formula	cell volume (experimental) [Å³]
MgZn2 (P63/mmc, 12 atoms per cell, X-ray diffraction)	202.2
Li2SnF6 (α, Li2ZrF6 type, P-31m, Z = 1, low-temperature phase)	96.76
TlMnF3 (cubic perovskite, Pm-3m, Z = 1, 298 K, X-ray and neutron diffraction)	76.66
Ba4B11O20F (Cmc21, Z = 4, 296 K, diffraction)	1734